Computed values

Crystal  Symmetry  Case  Method  Remark  Result  measured
Mg2ScO2(BO3)  Pbam  electrons  HSE06 + SOC  -  maximum S²σ/τ at 300 K 12 ×10¹⁰ W/(m K² s); maximum S²σ/τ at 600 K 30 ×10¹⁰ W/(m K² s); maximum S²σ/τ at 900 K 45 ×10¹⁰ W/(m K² s)  -
orthorhombic NbMoO4  Cmmm  double counting: fixed, bands: pbesol, kelvin: 600  PBEsol+DMFT at 600 K with a fixed double counting  -  magnetic-ion PDOS normalized to the total DOS at the poorer DMFT gap edge (0 when the gap is absent or determined by a wide band) 0.00 %  -
zincblende Ge0.5Si0.5  -  Ru at the Ge position, in the growth limit that most favours this defect  r2SCAN with HSE06 band edges  further charges may be stable  formation energy (E_F = E_g/2) 2.44 eV  -
hexagonal Co6ZrSi4  P-6m2  -  BEEF-vdW  -  calculated band gap 0.00 eV  -
monoclinic La4Cu3MoO12  P21/m  -  r2SCAN shifted to the HSE06 gap  -  direct absorption edge (α = 1 μm⁻¹) 3.14 eV; calculated absorption onset energy minus bandgap 0.14 eV; direct absorption edge (α = 10 μm⁻¹) 3.31 eV; direct optical absorption coefficient α at λ = 589 nm 0.00 per μm; ideal solar cell efficiency η (thickness L = 0.5 μm, direct absorption) 3.4 %  -
YRhO3  Cmcm  -  r²SCAN  -  V_zz(Y) -4.12 ×10²¹ V/m²; (V_xx − V_yy)/V_zz at the Y site 0.72; V_zz(Rh) -10.9 ×10²¹ V/m²; (V_xx − V_yy)/V_zz at the Rh site 0.58  -
trigonal Y2ZrIr3  P-3m1  -  r²SCAN  -  g(E_F) 0.56 per eV per atom  -
monoclinic ZrO2  P21/c  Si at the Zr position paired with Ti at the Zr position  HSE06  the host may rearrange around Si_Zr–Ti_Zr(+2)  pairing energy (> 0 is attractive) for Si_Zr[+1] + Ti_Zr[+1] ⇌ (Si_Zr-Ti_Zr)[+2] 0.31 eV  -
tetragonal AgZn2GaO4  I-42m  Ni at the Zn position  DD-RSH-CAM  further charges may be stable  (0/+1) charge transition level above the VBM 0.61 eV; (0/+1) charge transition level below the CBM 2.11 eV  -
orthorhombic La2PuN4  Pbam  -  r²SCAN  -  electron effective mass along [001] 0.86 m₀; conduction-band effective mass along b 12 m₀  -
monoclinic SrCa3V4O12  Pm  -  r2SCAN+U  -  splitting between the top valence band and the next same-spin band 0.01 eV  -
film of tetragonal InGaAs2(100) [zincblende (110)] on tetragonal ZnSnAs2(110)  -  -  r2SCAN+rVV10 with HSE06 band edges  -  barrier height for holes going from the film to the substrate 0.0139 eV; barrier height for electrons going from the substrate to the film -0.0704 eV  -
orthorhombic In2Ga3BP6  Pmm2  -  HSE06  -  calculated band gap 1.09 eV  -
W2Mo4C5Si  P3m1  -  MS-PBEl  -  average DOS within approximately ±0.4 eV of the Fermi level 0.333 states/eV per atom  -
cubic Ca4As2S  Fd-3m  -  r2SCAN+rVV10  -  E_form -1.54 eV per atom  -
film of monoclinic SrSiO3(11-1) on cubic TbN(100)  -  -  r2SCAN+rVV10 with HSE06 band edges  4f levels left out  barrier height for holes going from the film to the substrate -4.11 eV; barrier height for electrons going from the substrate to the film 1.62 eV  -
RbTl2In3Br6  C2/m  -  r2SCAN + SOC  -  spin splitting ΔE_VB 0.00 meV; valence-band spin-splitting coefficient α 0.00 eV Å; conduction band spin-splitting energy 0.00 meV; linear spin-splitting coefficient of the conduction band 0.00 eV Å  -
PtAlTe4  C2/m  -  r2SCAN+rVV10  -  Fermi-level DOS including spin-orbit effects 0.35 per eV per atom  -
baddeleyite-type TaON  -  Ni at the Ta position, in the growth limit that most favours this defect  r2SCAN with HSE06 band edges  further charges may be stable  formation energy (E_F = E_g/2) 6.34 eV  -
orthorhombic Pt3In4  Cmmm  -  HSE06  doubtful: it includes the strain energy of another functional's geometry  E_form -0.59 eV per atom  -
tetragonal BaWO4  -  -  rev-vdW-DF2  -  incompressibility 62 GPa  bulk modulus = 57 GPa (scheelite, powder x-ray diffraction under pressure)
SrGa4Se7  Pc  -  r2SCAN+rVV10  -  E_form -0.97 eV per atom  -
CdSiP2 chalcopyrite  -  Cu at the Si position, 1 in every 10 substituted  SCAN+rVV10  doubtful: the moment doesn't fit the electron count, so bands are partly filled on this k-mesh  calculated largest eigenvalue gap in the neighborhood of the Fermi level 1.279 eV; calculated E_gap (HOMO-LUMO) 0.000 eV  undoped CdSiP2 (I-42d): band gap = 2.2 eV
LaZnInS3  Pnma  -  r²SCAN  -  frequency of the highest phonon mode 337 cm⁻¹; ω_LO,max at Γ 335 cm⁻¹; mean vibrational frequency 152 cm⁻¹; Debye temperature from the mean lattice vibrational frequency 291 K; largest gap in the phonon spectrum 10 cm⁻¹; zero-point energy 28.2 meV/atom  -
monoclinic Sr2CuAu6Al  C2/m  -  r²SCAN  -  resistivity × MFP, worst axis 27.9 ×10⁻¹⁶ Ω m²  -
Ni5IrCu2  Immm  -  r²SCAN  -  shear modulus G 93.8 GPa; E 246 GPa; Poisson's ratio ν 0.31; calculated density 11.3 g/cm3; bulk modulus (K) 216 GPa; A^U 1.1  -
tetragonal CuGa3P2Se2  P-4m2  -  r²SCAN  -  Bader partial charge averaged over Cu sites 0.41 e; Bader partial charge averaged over Ga sites 0.96 e; Bader partial charge averaged over P sites -0.90 e; Bader partial charge averaged over Se sites -0.75 e  -
Ti2Te2O5F5  P21/m  -  r2SCAN+U+rVV10  -  hull distance 50 meV/atom; calculated density 4.46 g/cm3; DFT+SOC formation energy -2.534 eV per atom  -
trigonal RbGaAl2I8  P-3  -  r2SCAN+rVV10  -  calculated minimum vertical band gap in the presence of SOC 3.10 eV  -
monoclinic Mn2Hf3S8  C2/m  -  r²SCAN  without LO-TO splitting  ω_max(Γ) 376 cm⁻¹  -
tetragonal ordered In0.2Ga0.8As  I-4m2  -  r²SCAN  doubtful  average high-frequency dielectric constant 12.09; polarization-averaged long-wavelength refractive index 3.477  -
trigonal HfZrTiN3  P-3m1  -  HSE06  -  E_form -1.78 eV per atom  -